DFT results

- rhombohedral FeCo3 (space group #166): PBEsol lattice parameter a 2.465 Å, c lattice constant 24.15 Å
- orthorhombic LaYAl2O6 (space group #44), +1.6% uniaxial strain along [100]: r2SCAN lattice parameter a 5.381 Å, lattice constant b 7.444 Å, c lattice constant 5.309 Å, density 5.899 g/cc, average nearest-neighbor distance 1.985 Å, shortest bond length from Al to its first coordination sphere 1.884 Å
- orthorhombic AlB2N3 (space group #36): r2SCAN lattice parameter a 2.723 Å, lattice constant b 14.61 Å, c lattice constant 4.362 Å, density 3.468 g/cc, average nearest-neighbor distance 1.609 Å, shortest bond length from B to its first coordination sphere 1.559 Å
- tetragonal ordered SnS0.2Se0.6Te0.2 (space group #107), at 1 GPa: r2SCAN lattice parameter a 4.261 Å, c lattice constant 30.45 Å, density 5.947 g/cc, average nearest-neighbor distance 2.827 Å, shortest bond length from Sn to its first coordination sphere 2.678 Å, longest Sn–neighbour distance in the first coordination sphere 3.556 Å
- β-sodium disulfide: r²SCAN0 lattice parameter a 4.450 Å, c lattice constant 10.220 Å [observed: a = 4.494, c = 10.228 Å (X-ray rotation and powder photographs)]